Simulation summary

- BeAl2SiN4 (space group I-42m, no. 121), Ti incorporated on the Al sublattice: r2SCAN with HSE06 band edges (remark: further charges may be stable) unpaired-spin count for q = +1 0.00, unpaired-spin count for q = 0 1
- BaTh(PO4)2 (space group C2/c, no. 15), T = 300 K: r²SCAN frequency ω at which the normalized cumulative κL reaches 50% 47 cm⁻¹, frequency ω at which the normalized cumulative κL reaches 90% 249 cm⁻¹
- scheelite-type lanthanum arsenate, interstitial As: r2SCAN with HSE06 band edges PL FWHM (300 K, electron capture, initial charge +4) 0.75 eV
- thortveitite-type Mg2As2O7 (space group C2/m): r²SCAN directionally averaged hole effective mass (harmonic mean) 1.387 m₀, 50th-percentile optical transition energy 11.20 eV
- Rb2NiIO6 (space group C2/m, no. 12): r²SCAN calculated band gap 1.18 eV
- CuGa5S8 (space group P-42m, no. 111): r²SCAN Fröhlich α (electrons) 0.546, electron polaron binding energy Ep 20 meV, electron polaron effective mass 0.26 m₀, Fröhlich electron-phonon coupling parameter for holes 1.80, polaron binding energy Ep (holes) 67 meV
- Ba2AuZrS5 (space group Cmc21): r2SCAN+rVV10 Ba 5d partial density of states at the Fermi level per eV per Ba atom 0.031, Au 5d partial density of states at the Fermi level per eV per Au atom 0.31, Zr 4d partial density of states at the Fermi level per eV per Zr atom 0.034, S 3p partial density of states at the Fermi level per eV per S atom 0.19
- TiPdB (space group Cmcm, no. 63): r²SCAN nearest-neighbour B–B distance 1.75 Å, shortest Ti–B bond length 2.34 Å, shortest Pd–B bond length 2.36 Å
- Ca2AuGa3 (space group Cm, no. 8): r²SCAN mean first-shell distance ⟨R⟩ for the Ga site 2.857 Å
- β-mercuric chromate: r²SCAN ω_max 994 cm⁻¹, maximum longitudinal phonon frequency at the Gamma point 994 cm⁻¹, phonon band center 358 cm⁻¹, Debye temperature from the mean phonon frequency 688 K, maximum phonon gap width Δω_max 290 cm⁻¹, ZPE 66.7 meV/atom
- C26H36N4O6 (space group P-1, no. 2): r2SCAN+rVV10 formation energy relative to the convex hull 127 meV/atom, E_coh per atom 4.73 eV/atom, mass density 1.39 g/cm3
- K2LiGaF6 (space group Fm-3m, no. 225), under 5 GPa: vdW-DF3-opt2 (remark: doubtful) directionally averaged hole effective mass (harmonic mean) 2.373 m₀
- spinel Mn ferrite: r2SCAN+U ΔEf -1.83 eV/atom [expt.: formation enthalpy -1.82 eV/atom (298 K, thermochemical tables)]
- tungsten(VI) oxide (space group P21/c, no. 14), Cl incorporated on the O sublattice, crystallographic site 4e, x/a = 0.25, y/b = 0.18, z/c = 0.49: r2SCAN with HSE06 band edges (remark: further charges may be stable) (+1/0) defect level below the bottom of the conduction band 0.02 eV
- LiNiF4 (space group C2/m, no. 12): r2SCAN+U mean Ni spin magnetic moment including the spin polarization it induces 1 μB
- Zn3Te2Se(010) slab (space group Cc, no. 9), terminated by Zn2TeSe over Zn2TeSe, from the bulk band edges: HSE06 surface ionization energy 5.78 eV
- CuAlSeS (space group I212121, no. 24), neutral Al monovacancy, under aluminum-rich conditions: r²SCAN formation energy before geometry optimization 4.49 eV
- LaRh2GaGe (space group I4mm, no. 107): r²SCAN reflectance dip wavelength 560 nm, R at the reflectance dip 43 %
- triiron silicide (space group P4/mmm, no. 123), neutral Fe-on-Si antisite, 32-atom simulation cell, Fe-rich chemical potentials: r²SCAN (remark: doubtful: it includes the strain energy of another functional's geometry) energy of formation -0.05 eV
- K2In (space group P6/mmm, no. 191): HSE06 N(E) within ~0.2 eV of EF 0.743 states/eV per atom, mean magnitude of the group velocity on the Fermi surface 3.598 10⁵ m/s, polycrystalline shear modulus in the Voigt-Reuss-Hill approximation 3.73 GPa, VRH Young's modulus 9.74 GPa, C11 18.28 GPa, C12 9.41 GPa
- NiPd4Au6 (space group C2/m): OFR2 (remark: the magnetic order is undecided) maximum on-site magnetic moment 0.70 μB, magnetization 0.00 T, unsigned degree of spin polarisation at EF 0.00 %, energy gain of the FM state over the most stable alternative spin configuration -7 meV per magnetic atom
- Hf5Ga3 (space group I4/mcm, no. 140): r²SCAN G-modulus 69 GPa, E-modulus 175 GPa
- BaCo2AsP (space group I4mm): r²SCAN N(EF) 0.50 per eV per atom
- InGa3N4 (space group Pmn21): r²SCAN net magnetic moment μ 0.00 μ_B/atom